DFT results

| formula | symmetry | case | functional | result | experimental value |
|---|---|---|---|---|---|
| cubic Ba2MgWO6(110)/rhombohedral Ba3As2O8(01-12), lattice match 2 | - | - | r²SCAN+rVV10 | ideal work of separation 1.14 J/m2; minimum atom–atom distance between film and substrate 2.60 angstrom; dipole potential step across the interface 0.531 eV | - |
| δ′-NbN | P6_3/mmc | 300 K | r2SCAN | median mean free path Λ of thermal energy carriers 240 nm; median phonon group velocity (heat-carrying modes) 4.2 km/s; median lifetime of heat-carrying phonons 49 ps | - |
| Ni3Ge in contact with SiGe(110) | - | - | r²SCAN with HSE06 band edges | n-SBH 0.641 eV; p-SBH 0.393 eV | - |
| InP2S6 | R3 | 600 K | r²SCAN+rVV10 | 50% quantile of the κL-weighted phonon frequency distribution 34 cm-1; 90% quantile of the κL-weighted phonon frequency distribution 64 cm-1 | - |
| BiIn2GaS6 | P21/m | - | r²SCAN+rVV10 | electron effective mass m* 0.51 m0 | - |
| Rb2KTlBr4 | P2/m | on the lattice of Rb2KTlI4 | N12 | lowest ω_opt(Γ) (< 0 if imaginary) -36.49 cm-1 | - |
| FeCo6Ga | P-6m2 | - | r2SCAN | real permittivity ε′ at 633 nm -6.5; Im(ε) at 633 nm 26 | - |
| YNi4Au3O12 | Im-3 | - | r²SCAN+U | asymmetry parameter η of the O EFG tensor 0.04; magnitude of CQ(O) 8.51 MHz; frequency of the uppermost O NQR line 2.55 MHz | - |
| Ta5NbIr2Ni4 | I4/mmm | - | r2SCAN | mean density of states in a window of roughly ±0.4 eV centred on EF 0.881 states/eV per atom; maximum phonon frequency at Γ (simulation cell) 228.9 cm-1; ΔE_mix vs. P4/mmm Nb3IrNi2 and P4/mmm Ta3IrNi2 -2.610 meV atom⁻¹ | - |
| double perovskite Sr2ZnUO6 | - | - | r2SCAN | Bader volume averaged over Sr sites 16.4 Å3; Bader volume averaged over Zn sites 8.9 Å3; Bader volume averaged over U sites 13.8 Å3; Bader volume averaged over O sites 13.8 Å3 | - |
| Ca2Pd3Bi4 | I4/mmm | - | r²SCAN+rVV10 | reflectance at 450 nm 40 %; reflectance at 550 nm 50 %; reflectance at 633 nm 61 %; reflectance at 650 nm 62 % | - |
| C2H4N2O2 | P2_1/c | at a pressure of 3 GPa | HSE06+D3 | V/N 8 Å^3/atom | C2H4N2O2 (P21/c) at ambient pressure: volume = 9.30 Å³/atom (diffraction) |